compound	conventional cell volume (experimental) [Å³]
LaCuTeO (P4/nmm, Z = 2)	163
Cr2Ta (MgZn2 type (C14), P63/mmc, Z = 4, high-temperature form)	169
Ca2BN2Cl (Pnma, 24 atoms per cell, diffraction)	407
UAl4Co (P-62m, 18 atoms per cell, 293 K, diffraction)	299
CaMgSi (Pnma, Z = 4, powder XRD)	275
Mo3S4 (R-3, hexagonal axes, 42 atoms per cell, diffraction)	798
Cu2SnS3 (Cmc21, 24 atoms per cell, laboratory powder XRD)	480
SiI4 (cubic, DI_1 type, Pa-3, 40 atoms per cell, single crystal)	1680